Computed values

Q: What does MS1 give for InGa2Al3As6 (No. 146)?
A: The computed smallest valence-to-conduction band gap at the same k-point is 1.050 eV.

Task: estimate the r2SCAN result for RbCuThSeS2 (No. 63) (elements: metals).
Answer: lowest antisite pair formation energy 2.80 eV

Task: estimate the r2SCAN+rVV10 result for Ge2O3 (No. 148) (calculated at 600 K).
Answer: median free path ℓ of the phonons that carry heat 73 nm, median group velocity of heat-carrying phonons 3.7 km s⁻¹ and τ_median of heat-conducting phonons 21 ps

Task: estimate the r2SCAN with HSE06 band edges result for a missing fluorine atom in β-BaAlF5 (4e Wyckoff site, (x, y, z) = (0.43, 0.62, 0.45)).
Answer: PL FWHM (300 K, hole capture, initial charge 0) 0.95 eV

Q: What does r2SCAN give for Cu2HgSnTeS3 (No. 8)?
A: The average on-site force constant of Cu is 54 N/m, the average on-site force constant of Hg is 62 N/m, the average on-site force constant of Sn is 177 N/m, the average on-site force constant of Te is 129 N/m and the average on-site force constant of S is 120 N/m.

Task: estimate the r2SCAN+rVV10 result for SnGe2Se3 (No. 156).
Answer: shear modulus 24 GPa and modulus of elasticity in tension 60 GPa

Task: estimate the r2SCAN+rVV10 result for a hexagonal MoN(10-10)/orthorhombic SiSe2(110) stack.
Answer: minimum atom–atom distance between film and substrate 2.58 angstrom

Q: What does r2SCAN+rVV10 shifted to the HSE06 gap give for CuGaGeTe4 (No. 82)?
A: The computed optical absorption onset relative to Eg is 0.53 eV, the E_onset (direct absorption, α = 10/μm) is 1.69 eV, the α_dir(589 nm) is 32 per μm and the ideal PCE at 0.5 μm absorber thickness (direct transitions only) is 15.9 %.

Q: What does HSE06 give for SrS3 (Aea2)?
A: The computed VBM–CBM gap is 2.1 eV.

Task: estimate the vdW-DF2 result for PtPd5Ni6 (Pmm2).
Answer: net magnetization 0.5 Bohr magnetons per atom

Task: estimate the r2SCAN + SOC result for NH4HCO2 (No. 7).
Answer: valence-band spin-splitting energy 0.00 meV and conduction-band spin splitting 0.00 meV

Task: estimate the r2SCAN result for Na2CaMgF6 (P21/c).
Answer: energy offset between the first and second valence bands 0.00 eV

Task: estimate the r2SCAN+rVV10 result for MgGeO3 (No. 11).
Answer: elastic constant C11 225 GPa, elastic constant C12 41.4 GPa, elastic constant C13 39.4 GPa, elastic constant C22 312 GPa, elastic constant C23 9.1 GPa and elastic constant C33 65.1 GPa

Task: estimate the HSE06+D3 result for ZrS2Br2 (C2/m).
Answer: computed smallest valence-to-conduction band gap at the same k-point 2.422 eV

Task: estimate the r2SCAN result for Y7CdF23 (No. 6).
Answer: net magnetization 0.0 Bohr magnetons per atom

Task: estimate the r2SCAN result for HfNiRhIn (No. 216).
Answer: net magnetization 0.0 Bohr magnetons per atom

As measured, VMnCoGa (alloy, Fm-3m) has a saturation moment per atom of 0.0925 μB (5 K, magnetization).
Q: What does r2SCAN give for VMnCoGa (No. 216)?
A: The net magnetization is 0.0 Bohr magnetons per atom.

Q: What does r2SCAN give for a fluorine interstitial defect in HfTi2C3 (No. 71) (remark: with one C atom pushed out of its site, with the framework broken)?
A: The Eb of one added F atom is 1.65 eV.

Task: estimate the r2SCAN result for SrMgAu2Ga (No. 119).
Answer: ε2^inter(0.5 eV) 94, ε2^inter(0.75 eV) 40, ε2^inter(1 eV) 36, ε2^inter(1.25 eV) 28, ε2^inter(1.5 eV) 21 and ε2^inter(2 eV) 10

Q: What does r2SCAN give for LaAuOTe (No. 67) (remark: without LO-TO splitting)?
A: The highest optical phonon frequency at Γ is 403 cm⁻¹.

Q: What does r2SCAN give for Ti2CrCoRh2Al2 (No. 115)?
A: The solar absorptance of an opaque sample is 47 %, the visible light transmission (VLT) through a 10 nm film is 18 %, the spectral width of the hyperbolic regime is 0.00 eV and the absorptive part ε2 of the interband dielectric function averaged from 800 to 2500 nm is 27.

Task: estimate the r2SCAN and r2SCAN+rVV10 result for ScAlSe3 (No. 40) (remark: signs depend on the cell's orientation).
Answer: Pockels coefficient r33 2.62 pm/V, Pockels coefficient r23 -1.48 pm/V, Pockels coefficient r51 -0.69 pm/V, Pockels coefficient r13 -0.33 pm/V and Pockels coefficient r42 -0.13 pm/V

Task: estimate the HSE06+BSE result for orthorhombic SiS2 (uniaxial [010] strain of -2.25%, laterally clamped).
Answer: exciton binding energy (lowest direct state) 0.902 eV and refractive index at 589 nm including excitonic effects 2.254

Q: What does r2SCAN with HSE06 band edges give for a substitutional nickel impurity at the zinc site in HgZnS2 (No. 31) (under the most favorable growth conditions for the defect) (remark: further charges may be stable)?
A: The E_form (EF at midgap) is 0.38 eV.